Q: What does r2SCAN+U give for NiCrO4 in Cmcm?
A: The bulk modulus at 300 K is 76 GPa, the heat capacity at constant pressure at 300 K is 108.0 J/(mol K) and the specific heat at 300 K is 0.620 J/(g K).

Q: What does r2SCAN+rVV10 give for Ge2TeSe in Pm?
A: The bulk modulus at 300 K is 33 GPa, the heat capacity at constant pressure at 300 K is 98.0 J/(mol K) and the specific heat at 300 K is 0.278 J/(g K).
Measurements on Ge2TeSe (alloy, R3m) find a bulk modulus of 43 GPa (synchrotron powder XRD in a diamond anvil cell).